Sr2PdAl [R3m] by r2SCAN+rVV10 → shear modulus 8.0 GPa, E-modulus 21.5 GPa, Poisson coefficient 0.35, D_calc 3.80 g/cm³, bulk modulus under hydrostatic loading 21.7 GPa, universal anisotropy factor AU 1.1
orthorhombic La5Si2Te2 [Cmce, no. 64] by r2SCAN+rVV10 → distance between nearest silicon atoms 2.55 Å, shortest La–Si bond length 3.15 Å, shortest La–Te bond length 3.30 Å
C13H9FO3 [P-1] by r2SCAN+rVV10 → electron density-of-states effective mass 4.7 m₀, effective density of states at the conduction band edge at room temperature 2.5e+20 cm^-3, spacing of the two lowest CBs 0.14 eV, hole effective mass mh* 5.8 m₀, DOS effective mass m*_DOS (holes) 6.3 m₀, Nv at room temperature 4e+20 cm^-3
Pd3PtIn2 [Cmmm] by r2SCAN → shortest Pd–In bond length 2.74 Å, shortest Pt–In bond length 2.81 Å
RbLiSO4 [P21/c] by r2SCAN shifted to the HSE06 gap → E_onset (direct absorption, α = 1/μm) 8.42 eV, calculated absorption onset relative to the band gap 1.20 eV, E_onset (direct absorption, α = 10/μm) 9.22 eV, α_dir(589 nm) 0.00 per μm, ideal solar cell efficiency for a 0.5 μm thick absorber with direct absorption only 0.0 %
CaLa3Si8 [P-4m2] by r2SCAN → CIELAB lightness L* 78, a* value 2, CIE 1976 b* coordinate 6, CIE 1976 a,b chroma 6
Cs2Cd3Br8 [C2/m] by r2SCAN+rVV10 → electron density-of-states effective mass 0.40 m₀, effective density of states at the conduction band edge at room temperature 6.4e+18 cm^-3, spacing of the two lowest CBs 0.94 eV, hole effective mass mh* 7.2 m₀, DOS effective mass m*_DOS (holes) 11 m₀, Nv at room temperature 9e+20 cm^-3
monoclinic Pd6AgAu3 [P2_1/m, no. 11] by r2SCAN → Pd-4d N(EF) per eV per Pd atom 1.13, Ag-4d N(EF) per eV per Ag atom 0.076, Au-5d N(EF) per eV per Au atom 0.19
tetragonal Ra2CuPoO6 [I4/mmm, no. 139] by r2SCAN → energy above the convex hull 11 meV per atom, crystal binding energy relative to isolated atoms 4.32 eV per atom, D_calc 9.08 g/cm³, energy of formation including the spin-orbit interaction -1.646 eV per atom
BiS2 [C2/m] by r2SCAN shifted to the HSE06 gap + spin-orbit coupling → refractive index in the long-wavelength limit 3.63, electronic part of the relative permittivity (εel) 13.2, refractive index at a wavelength of 589 nm 4.53, static electronic birefringence 0.579, refractive-index anisotropy at 589 nm 1.216, E_onset (direct absorption, α = 1/μm) 1.40 eV
hexagonal Ta5N6 [P6_3/mcm, no. 193], (11-22) face by PBEsol → WF 4.2 eV
rhombohedral Na3Ir2O6 [R-3, no. 148] by r2SCAN shifted to the HSE06 gap → electronic part of the relative permittivity (εel) 12.8, static electronic birefringence 3.206, refractive-index anisotropy at 589 nm 0.660, E_onset (direct absorption, α = 1/μm) 1.07 eV, calculated absorption onset relative to the band gap 0.14 eV
Rb3Ta(O2)4 [I-42m], at 300 K by r2SCAN → lattice thermal conductivity 0.77 W/m-K, lattice thermal conductivity without isotope scattering 0.77 W/m-K, lattice thermal conductivity at a grain size of 100 nm 0.71 W/m-K, lattice thermal diffusivity 0.39 mm²/s, volumetric heat capacity at constant volume 1.98 MJ/(m³ K)
trigonal BaMgZn2Ge2 [P-3m1, no. 164] by r2SCAN → shortest Zn–Ge bond length 2.53 Å, shortest Mg–Zn bond length 2.86 Å, shortest Ba–Ge bond length 3.37 Å
monoclinic PbCrO4 [P2_1/c, no. 14] by LAK → cell length a 6.919 Å, lattice parameter b 7.499 Å, cell parameter along the c axis 8.881 Å, angle β between lattice vectors a and c 127.79 degrees; vs measured: b = 7.406 Å (4.5 K, time-of-flight neutron powder diffraction, on the paper's own axes)
Ba5(AsO4)3Cl [P63/m] by r2SCAN → mn* parallel to the (001) plane 0.45 m₀, electron effective mass along the c axis 0.51 m₀
orthorhombic SrYCuSe2S [Cmcm, no. 63] by r2SCAN → Bader volume averaged over Sr sites 19.1 Å^3, Bader volume averaged over Y sites 14.5 Å^3, Bader volume averaged over Cu sites 14.1 Å^3, Bader volume averaged over Se sites 32.7 Å^3, Bader volume averaged over S sites 26.7 Å^3
Pnnm ruthenium diphosphide (010) with a P6_3mc gallium nitride (11-20) overlayer by r2SCAN+rVV10 with HSE06 band edges → valence band offset (film relative to the substrate) -0.91 eV, conduction band offset (film relative to the substrate) 1.24 eV
tetragonal SrAu2O4 [I4_1/a, no. 88] by r2SCAN → static relative permittivity 10
orthorhombic ScF3 [Pnna, no. 52] by r2SCAN → bulk modulus B0 23 GPa; vs measured: ScF3 (Pm-3m): bulk modulus 61 GPa (290 K, neutron powder diffraction)
rhombohedral KYS2 [R-3m, no. 166], +2% biaxial strain in (11-20), no Poisson relaxation by PBEsol → wavenumber of the lowest-lying optical phonon at the Brillouin zone centre (negative if imaginary) 92.14 1/cm, average ε∞ 4.901, zero-frequency electronic refractive index (directional average) 2.214
triclinic C24H18CuN2O8 [P-1, no. 2] by r2SCAN+rVV10 → energy above the convex hull 224 meV per atom, crystal binding energy relative to isolated atoms 5.27 eV per atom, D_calc 1.61 g/cm³
tetragonal RhNi3Al4 [P4/mmm, no. 123] by HSE06 → C33 240.7 GPa, C44 119.8 GPa, Voigt-Reuss-Hill Poisson ratio ν_VRH 0.333
arsenopyrite-type FeAsSe, holes by r2SCAN + spin-orbit coupling (remark: The undoped crystal's own electrons and holes change the coefficient by 10 μV/K or more up to 10¹⁹ per cm³ at 600 K and up to 10²⁰ at 900 K, and the second set's often at heavier doping and lower temperature too. Those values, of which some even have their sign reversed, hang on the gap, and on giving electrons and holes the same relaxation time. r2SCAN usually makes a gap too narrow) → peak τ-scaled power factor σS²/τ at room temperature 15 ×10¹⁰ W/(m K² s), peak τ-scaled power factor σS²/τ at 600 K 27 ×10¹⁰ W/(m K² s), peak τ-scaled power factor σS²/τ at 900 K 29 ×10¹⁰ W/(m K² s)
cubic RhCu7 [Fm-3m, no. 225] by vdW-DF-cx → DOS near EF (about ±0.4 eV) 0.497 states/eV per atom
orthorhombic ordered W0.75Mo0.25 [Pmm2, no. 25] by HSE06 (remark: doubtful) → DOS near EF (about ±0.2 eV) 0.297 states/eV per atom
orthorhombic Zn2GaO2N [Cmc2_1, no. 36], (010) face, Zn2GaO2N termination above Zn2GaO2N by r2SCAN → O surface-atom displacement along the outward normal, referenced to the slab center -0.06 Å, Zn surface-atom displacement along the outward normal, referenced to the slab center -0.29 Å, N surface-atom displacement along the outward normal, referenced to the slab center 0.12 Å, Ga surface-atom displacement along the outward normal, referenced to the slab center -0.34 Å
triclinic C18H15ClN4O2 [P-1, no. 2] by r2SCAN+rVV10 → energy above the convex hull 236 meV per atom, crystal binding energy relative to isolated atoms 5.12 eV per atom, D_calc 1.53 g/cm³
hexagonal HoCo3Cu2 [P6/mmm, no. 191], (10-11) face, a half layer of Co termination above a half layer of Cu and HoCo2 and, on the other side, a half layer of Cu termination above a half layer of Co and Cu by r2SCAN → mean E_surf 2.00 J/m^2, mean surface stress (fxx + fyy)/2 (tension positive) 0.9 N/m
hexagonal MgCo6As4 [P-6m2, no. 187] by r2SCAN (remark: metallic, and in good metals electrons carry most of the heat) → B/G ratio 2.09, longitudinal acoustic velocity 5.64 km/s, transverse speed of sound 3.05 km/s, average speed of sound 3.41 km/s, Debye temperature 433 K, minimum lattice contribution to the thermal conductivity 1.2 W/m-K
CaAuSn2 [Cmcm] by r2SCAN → DOS at the Fermi level (SOC included) 0.29 per eV per atom
monoclinic In2Ga2S3Te [Cm, no. 8] by SCAN+rVV10 → direction-averaged hole mass mh (harmonic mean) 0.341 m₀